First-principles data

- CN2NbZr2 (space group P-3m1, #164): GGA-PBE electronic density of states near the Fermi level (within about 0.2 eV) 0.318 states/eV per atom
- F6PdRb2 (space group Fm-3m, #225): r²SCAN mass density 4.17 g/cm3, E_coh per atom 3.55 eV per atom
- Nb4O15Rb5V (space group P1, #1): r²SCAN+rVV10 shear elastic modulus 28.1 GPa, modulus of elasticity in tension 73.1 GPa
- tetragonal PbTiO3 (space group P4mm), at 10 GPa: PET-OMAD-S (machine-learned potential) (remark: without LO-TO splitting) top zone-centre optical mode 583 cm^-1 [experiment: PbTiO3 (tetragonal perovskite, P4mm) at ambient pressure: highest zone-centre phonon 626.8 cm⁻¹ (ceramic, 300 K, unpolarised Raman)]
- C (space group R-3m, #166), biaxial ε∥ = -1.5%, (0001) plane: optB88-vdW elastic strain energy 15.57 meV atom⁻¹, mean biaxial stress (tension positive) -19.16 GPa
- 2H-SZn, wurtzite input cell: GGA-PBE formation energy per atom -0.82 eV per atom [experiment: SZn (phase not stated): formation enthalpy -205.98 kJ/mol (298.15 K)]
- ZnSe containing 10^17 Li atoms/cm³, grown at 700 °C and anion richness 1 (0 = anion-poor, 1 = anion-rich): r²SCAN log₁₀ of the valence-band hole concentration in cm⁻³ 17.16, log₁₀ of the solubility C_sol in cm⁻³ 19.89, dopant supersaturation -0.984 eV
- Cu2P5Si3 (space group Imm2, #44): r²SCAN, Reuss's bound at 300 K bulk modulus (Reuss bound) at 300 K calculated with r²SCAN 100.7 GPa